The electron affinity of the thallium atom is 0.32 eV.

The element lead has an electron affinity of 0.36 eV.

Tables give the electron affinity of bismuth as 0.94 eV.

Astatine has an electron affinity of 2.42 eV.

What is the electron affinity of radon? It is zero or negative, since the atom doesn't bind an extra electron.

The measured electron affinity of thorium is 0.61 eV.